r2SCAN run on orthorhombic LiRh₃Sn₅ (#57) finished: EFG Vzz (Li) = 0.18 ×10²¹ V/m², EFG asymmetry parameter η at the Li site = 0.20, Li quadrupolar coupling constant CQ (absolute value) = 0.175 MHz, highest NQR transition frequency for Li = 0.088 MHz
PBE0 run on α-quartz SiO2 (P3221), C on O's site next to N on O's site (remark: C_O–N_O(-1) has rearranged away from the named sites; C_O–N_O(-1) may not be converged) finished: acceptor level (0/-) above Ev = 5.64 eV
HSE06 run on H-type La₂Si₂O₇ (#2) finished: electronic dielectric constant = 3.24, index of refraction (n) = 1.80, birefringence δ = 0.032, normal-incidence reflectivity from ε∞ = 0.082, electronic polarisability = 15.2 Å³ per formula unit; vs experiment: La2Si2O7 (phase not stated): refractive index = 1.762 (at 589 nm, greatest principal value)
r2SCAN run on CuGa (P6/mmm) finished: EFG Vzz (Cu) = -2.77 ×10²¹ V/m², EFG asymmetry parameter η at the Cu site = 0.39, Cu quadrupolar coupling constant CQ (absolute value) = 14.7 MHz, highest NQR transition frequency for Cu = 7.54 MHz
r2SCAN run on orthorhombic TaNb₂Co₂Mo (#65) finished: lowest ω_opt(Γ) (< 0 if imaginary) = 67.70 cm^-1
r2SCAN+rVV10 run on monoclinic CaBiAuSe₃ (#11) finished: barycentre of the filled part of the Se 4p band referenced to the Fermi energy = -2.84 eV
HSE06+D3 run on PNO2F6 (C2/m) finished: theoretical VBM–CBM gap = 5.73 eV
HISS run on Zr2InAl (P4/mmm), -1% biaxial strain in the (100) plane finished: DOS within ~0.2 eV of EF = 0.463 states/eV per atom, Fermi-surface average of vF = 5.570 10⁵ m/s, E_strain = 3.358 meV per atom, ⟨σ∥⟩ (tension positive) = -2.394 GPa
r2SCAN+rVV10 run on orthorhombic Cs₂LiAsS₄ (#36) finished: theoretical direct band gap = 2.26 eV
r2SCAN run on Sc2ZnSb (Amm2) finished: per-atom electron population of the occupied Sb(5p) states = 4.1, barycentre of the filled part of the Sb 5p band referenced to the Fermi energy = -3.41 eV
r2SCAN+U run on monoclinic CaNi₂O₄ (#12) finished: me* = 2.40 m₀
r2SCAN run on hexagonal Y₂MnAl₃ (#194) finished: E_f = -0.51 eV/atom
r2SCAN+U+rVV10 run on monoclinic NaVCl₄ (#15) finished: electron effective mass me* at 7° from a = 2.7 m₀, electron effective mass me* along the b direction = 12 m₀, electron effective mass along a direction 7° from the reciprocal axis c* = 16 m₀
r2SCAN+U run on monoclinic Sr₂VO(AsO₄)₂ (#9) finished: valence-band effective DOS at 300 K = 8.3e+20 per cm³, VB1–VB2 splitting in the spin channel of the VBM = 0.00 eV, energy distance to the opposite-spin VBM = 1.17 eV
PBEsol+DMFT at 600 K run on quadruple perovskite YCu₃Cr₄O₁₂ finished: spectral weight on magnetic ions normalised to the total at the poorer edge of the DMFT energy gap, assigned 0 if there is no gap or a broad band sets it = 0.00 %
r2SCAN+rVV10 run on Pd2VTe6 (Pnnm) finished: V quadrupolar coupling constant CQ (absolute value) = 3.96 MHz, highest NQR transition frequency for V = 0.849 MHz
PBEsol+SOC run on tetragonal Si (#139) finished: DOS within ~0.2 eV of EF = 0.404 states/eV per atom
r2SCAN run on monoclinic Cu₇Ti₁₀S₂₀ (#8) finished: N_3d(EF) of Cu in states/(eV·Cu atom) = 0.093, N_3d(EF) of Ti in states/(eV·Ti atom) = 1.23, N_3p(EF) of S in states/(eV·S atom) = 0.11
r2SCAN run on monoclinic Na₃AgU₂S₆ (#12) finished: U–S nearest-neighbor distance = 2.70 Å, Na–S nearest-neighbor distance = 2.81 Å, Ag–S nearest-neighbor distance = 2.86 Å
PBEsol run on W2MoSi6 (C222) finished: volume per atom = 13.3 Å^3/atom
M06-SX run on chalcopyrite ZnSnN₂, (001) in-plane biaxial strain of -1% finished: volume per atom = 13.2 Å^3/atom
r2SCAN run on orthorhombic RbCuO₂ (#63), at a temperature of 300 K finished: upper cut-off frequency enclosing 50% of the integrated spectral thermal conductivity κ(ω) = 158 cm^-1, upper cut-off frequency enclosing 90% of the integrated spectral thermal conductivity κ(ω) = 337 cm^-1
r2SCAN run on BaPtGa6 (P4/mmm) finished: dip position in the reflection spectrum = 490 nm, reflectivity at the dip = 51 %
r2SCAN run on Y2MgCu2 (Cmmm) finished: ħω_p = 4.09 eV, square root of the mean-square Fermi velocity = 4.47 ×10⁵ m/s, ρλ = 14.0 ×10⁻¹⁶ Ω m², minimum plasma frequency = 2.37 eV, highest plasma frequency ωp in any direction = 4.83 eV, resistivity–mean free path product along the best axis = 9.91 ×10⁻¹⁶ Ω m²
r2SCAN+rVV10 run on rhombohedral K₂HgZnBr₆ (#146) finished: me* = 0.46 m₀
rev-vdW-DF2 run on trigonal HfTi₄Se₁₀ (#164) finished: volume per atom = 22.2 Å^3/atom
PBEsol run on monoclinic In₂Al₃N₅ (#5), (100) surface plane, slab thickness = 14.6 Å finished: surface formation energy = 2.70 J/m^2
r2SCAN+rVV10 run on monoclinic Rb₃ScU₂Se₆ (#12) finished: opposite-spin valence band edge below the VBM = 2.11 eV, E_CBM(opposite spin) − E_CBM = 0.30 eV
PET-MAD-S 1.6+D3(BJ) (machine-learned potential) run on trigonal PdO₂ (#164) finished: lowest ω_opt(Γ) (< 0 if imaginary) = 502.4 cm^-1, average lattice thermal conductivity at 300 K = 135.2 W m⁻¹ K⁻¹, in-plane (⊥ c) lattice thermal conductivity at 300 K = 200.9 W m⁻¹ K⁻¹, c-axis lattice thermal conductivity at 300 K = 3.943 W m⁻¹ K⁻¹, isotropic average of the lattice thermal conductivity tensor at 300 K in the absence of isotopic disorder = 161.6 W m⁻¹ K⁻¹
r2SCAN run on IrSn2 (Fm-3m) finished: volume per atom = 21.5 Å^3/atom; vs experiment: volume = 21.22 Å³/atom (diffraction)
r2SCAN run on rhombohedral CsCe₂(PO₄)₃ (#167) finished: EFG Vzz (Cs) = -9.74 ×10²¹ V/m², EFG asymmetry parameter η at the Cs site = 0.00, Cs quadrupolar coupling constant CQ (absolute value) = 0.808 MHz, highest NQR transition frequency for Cs = 0.173 MHz, EFG Vzz (Ce) = -7.97 ×10²¹ V/m², EFG asymmetry parameter η at the Ce site = 0.00
PBEsol run on PdTl2F6 (P-3m1), (10-11) surface, 10.4 Å film finished: E_vac − E_VBM = 7.41 eV